Simulation summary

Q: What does SevenNet-l3i5 (machine-learned potential) give for dicobalt boride in I4/mcm, #140?
A: The volume is 8.7 Å³/atom.
When it is measured, the volume is 8.85 Å³/atom (diffraction).

Task: estimate the PBEsol result for tetragonal lead titanium oxide in P4mm, #99 (-2% biaxial strain in the (001) plane).
Answer: volume 13.0 Å³/atom
Experiment gives unstrained PbTiO3 (P4mm) a volume of 12.63 Å³/atom (diffraction).

Task: estimate the HSE06 result for cubic perovskite sodium metaantimonate.
Answer: volume 11.8 Å³/atom
As measured, NaSbO3 (R-3) has a volume of 12.92 Å³/atom (diffraction).

Q: What does MACE-MPA-0 (machine-learned potential) give for Co<sub>2</sub>RhNb in P4/mmm, #123?
A: The volume is 13.1 Å³/atom.